{"compound": "As₃BaLaNi₃O", "space_group": "P4/nmm", "method": "r2SCAN", "volume [Å³ per atom]": 18.9}
{"compound": "KNdO₂", "space_group": "R3̄m", "method": "r2SCAN", "volume [Å³ per atom]": 17.7}
{"compound": "cadmium monoxide", "space_group": "Fm3̄m", "system": "+0.75% (111) biaxial strain", "method": "PBEsol", "volume [Å³ per atom]": 13.0, "lab value": "unstrained CdO (Fm-3m): volume = 12.95 Å³/atom (diffraction)"}
{"compound": "B₆CdO₁₀", "space_group": "C2", "method": "HSE06", "volume [Å³ per atom]": 10.7}
{"compound": "rubidium hexafluoridobromate(V)", "space_group": "R3̄", "method": "r2SCAN", "volume [Å³ per atom]": 16.0}
{"compound": "BaCrCl4", "space_group": "I4/mcm", "method": "r²SCAN+U+rVV10", "volume [Å³ per atom]": 28.0}
{"compound": "HfN₂Ti", "space_group": "P6̄m2", "method": "PBEsol", "volume [Å³ per atom]": 10.4}
{"compound": "GaIn₃Se₄", "space_group": "P3m1", "system": "under uniaxial strain of -0.75% in the [11̄00] direction", "method": "PBE+D3(BJ)", "volume [Å³ per atom]": 28.1}